Calculated properties

| formula | symmetry | system | theory | remark | result | experiment |
|---|---|---|---|---|---|---|
| Sr3Au3In8 | Immm | - | r2SCAN | - | volume 26.2 Å³/atom | - |
| Rb2BiOF5 | I4mm | - | PBE0 | - | calculated smallest direct gap 4.707 eV | - |
| Ti8FeRh3 | P4/mmm | - | r2SCAN | - | resistivity times mean free path along worst axis 51.4 ×10⁻¹⁶ Ω m²; spin polarisation of current -1 % | - |
| LiSr2O6I | R-3 | - | r2SCAN | without LO-TO splitting | highest zone-center phonon 735 cm-1 | - |
| K3AgMgCl6 | R-3m | - | r2SCAN+rVV10 | - | electron mass (in the ab plane) 0.49 m_e; electron mass (along c) 0.43 m_e | - |
| 4H-SrMnO3 | P63/mmc | - | r2SCAN+U | - | volume 11.7 Å³/atom | volume = 11.64 Å³/atom (diffraction) |
| C7H5Cl2N3 | P-1 | - | r2SCAN+rVV10 | - | volume 11.6 Å³/atom | volume = 12.05 Å³/atom (100 K, diffraction) |
| AuCuIn2Bi4 | P3m1 | +1% biaxial strain in the (0001) plane, other dimensions held | PBEsol | - | density of states within about 0.2 eV of the Fermi level 0.504 states/eV per atom; energy relative to the unstrained cell 1.794 meV/atom; mean in-plane stress, positive in tension 1.206 GPa | - |